First-principles data

1. Cs2BaNb2O7 in Fmm2: DFT (r2SCAN) B0 49 GPa
2. Cu2AlBSe4 in I-4, no. 82, (102) facet: DFT (r2SCAN) γ_surf 0.5 J m-2
3. alpha-AgGaO2 in R-3m: GW (G0W0 from r2SCAN) calculated band gap 2.1 eV; vs observed: band gap 2.4 eV (α)
4. Tl2SnSeS in P2_1/m, no. 11: r2SCAN+rVV10 effective mass of electrons 0.34 m_0
5. BaTm2O4 in Pnma: DFT (r2SCAN) (remark: 4f levels left out) hull distance 0.0 meV atom⁻¹, ρ 8.58 g/cm^3
6. bilayer with CaI2 on top of SiH: r2SCAN+rVV10 Eb 6.25 meV/Å^2, interlayer distance 2.92 angstrom, interfacial dipole -0.0266 eV
7. AcScGeO5 in C2/c, no. 15: DFT (r2SCAN) occupation n_4s per Ge atom 0.5, centre of gravity of the occupied Ge 4s states with respect to the top of the valence band -6.72 eV, occupation n_4p per Ge atom 1.0, centre of gravity of the occupied Ge 4p states with respect to the top of the valence band -3.92 eV, occupation n_2p per O atom 4.9, centre of gravity of the occupied O 2p states with respect to the top of the valence band -2.00 eV
8. YCo6Zn6 in Immm, no. 71: DFT (r2SCAN) ⟨V_Bader⟩(Y) 14.4 Å3, ⟨V_Bader⟩(Co) 13.1 Å3, ⟨V_Bader⟩(Zn) 13.8 Å3
9. Cs2RbAsF6 in Fm-3m, no. 225, +1.6% uniaxial strain parallel to [110]: WC lowest optical-branch frequency at the BZ center (negative for an imaginary mode) -63.91 cm-1
10. B2 YIr: PBE+D3 formation energy per atom -0.8 eV per atom; vs observed: formation enthalpy -132 kJ/mol (powder, direct synthesis calorimetry at 1473 K)
11. Hf4TaN4 in I4/m: DFT (r2SCAN) occupation n_5d per Hf atom 2.5, occupied Hf 5d band center relative to the Fermi level -3.90 eV, occupation n_5d per Ta atom 3.6, occupied Ta 5d band center relative to the Fermi level -2.73 eV, occupation n_2p per N atom 4.1, occupied N 2p band center relative to the Fermi level -5.76 eV
12. MnScVO5 in C2/c: r2SCAN+U B0 129 GPa
13. CoFe3Sb2(PO4)6 in R3, no. 146: r2SCAN+U shifted to the HSE06 gap refractive index at 589 nm (E ⊥ c) 1.90, refractive index at 589 nm for light polarized along c 1.91
14. La2MgRuO6 in R-3, no. 148: DFT (r2SCAN) slope of ω(P) for the highest-energy phonon 6.2 cm-1/GPa, Gruneisen parameter of the highest phonon mode 1.45, minimum mode Grüneisen parameter for frequencies at or above 50 cm-1 0.34, bulk modulus B 166 GPa
15. a-GeTeSe (atomic ratio Ge:Te:Se = 6:37:57): r2SCAN+rVV10 (remark: a learned potential made the glass; this method failed its lab check; its conductivities tend to be low) kAF (T = 300 K) 0.138 W/(m K), coefficient of thermal diffusivity at 300 K 0.112 mm²/s
16. TiTaCu2Ge4 in P4mm, no. 99: AM05 N(E) within ~0.2 eV of EF 0.205 states/eV per atom
17. Fe4N in R-3m, no. 166: DFT (r2SCAN) (remark: the magnetic order is undecided) site magnetic moment (max.) 2.95 μ_B, Js 2.37 T, magnitude of the spin polarization at the Fermi level 34 %, lowest energy among non-FM spin configurations, referenced to FM 1 meV per magnetic atom; vs observed: Fe4N (E2_1 cubic, Pm-3m): ordered moment 2.98 μB (for Fe, 1a site); Fe4N (γ', Pm-3m): saturation magnetisation 1.8 T
18. SrCoB in P4/nmm, no. 129: r2SCAN+rVV10 density of states at the Fermi level 0.22 per eV per atom
19. K2HgGeTe4 in I-42m: r2SCAN+rVV10 formation energy per atom -0.6 eV per atom
20. Ru2Pt5AgAl7 in Cm, no. 8: HSEsol (remark: doubtful: the cells may differ in a second way, such as a distortion that only some of them made, so their differences needn't come from the stated change) N(E) within ~0.4 eV of EF 0.418 states/eV per atom
21. Ca2O(SO4) in C2/m, no. 12, (20-1) facet, 2 O termination above S, from the bulk band edges: hybrid DFT (HSE06) valence band maximum below the vacuum level 5.5 eV
22. Sc3Bi2Te in Fddd, no. 70: r2SCAN+rVV10 electric field gradient Vzz at Te -0.64 ×10²¹ V/m², electric field gradient asymmetry η at the tellurium nucleus 0.12
23. TaRuRhGa in F-43m, no. 216: DFT (PBEsol) lowest optical-branch frequency at the BZ center (negative for an imaginary mode) 152.3 cm-1
24. Zr3AlC2 MAX phase: HSE06 + spin-orbit coupling intrinsic a-axis conductivity normalised by the relaxation time τ at 300 K 350 ×10¹⁸ per Ω m s, intrinsic a-axis conductivity normalised by the relaxation time τ at 600 K 350 ×10¹⁸ per Ω m s, intrinsic a-axis conductivity normalised by the relaxation time τ at 900 K 360 ×10¹⁸ per Ω m s
25. Pd2AuAgSn4 in P-3m1, no. 164, (10-10) facet, film 10.8 angstroms in thickness: DFT (r2SCAN) N(E) within ~0.2 eV of EF 0.456 states/eV per atom
26. MnGa2TeS3 in P1, no. 1: DFT (r2SCAN) B0 41 GPa
27. L12 TiRh3: DFT (r2SCAN) scattering efficiency per unit path length and solid angle of the strongest Raman peak 0 ×10⁻⁹ per cm per sr, differential Raman cross section per unit volume summed over all lines 0 ×10⁻⁹ per cm per sr
28. BaV6O16 in P-1, no. 2: r2SCAN+U ρ 3.44 g/cm^3, energy above the convex hull of competing phases 9 meV atom⁻¹
29. CuAuO2 in I4122: DFT (r2SCAN) dNN(Cu–O) 1.99 angstrom, dNN(Au–O) 2.10 angstrom
30. Na2SiS3 in Cmc2_1, no. 36, in the Ag2SiS3 lattice: DFT (PBEsol) (remark: without LO-TO splitting) highest phonon wavenumber at q = 0 (without LO–TO splitting) 650 cm-1
31. Zr3Pd2Ga4 in C2/m: DFT (r2SCAN) mean imaginary part of the interband dielectric function from 800 to 2500 nm 37
32. diamond-cubic C, migration of the nitrogen interstitial, q = 0, unpaired electrons: 1: DFT (r2SCAN) migration energy for three-dimensional diffusion 1.92 eV